Hydrogen's electron affinity is 0.75 eV.

The electron affinity of helium is not positive, as its atom forms no stable anion.

In the gas phase, lithium has an electron affinity of 0.62 eV as a free atom.

What is the electron affinity of beryllium? It is zero or negative, since the atom doesn't bind an extra electron.

For boron, the electron affinity is 0.28 eV.

What is the electron affinity of carbon? It is 1.26 eV.